The measured electron affinity of neodymium is 9.4 kJ/mol. Tables give the electron affinity of europium as 11 kJ/mol. Gadolinium has an electron affinity of 20 kJ/mol. What is the electron affinity of terbium? It is 13 kJ/mol. In the gas phase, dysprosium has an electron affinity of 1.5 kJ/mol as a free atom. What is the electron affinity of ytterbium? It is zero or negative, since the atom doesn't bind an extra electron.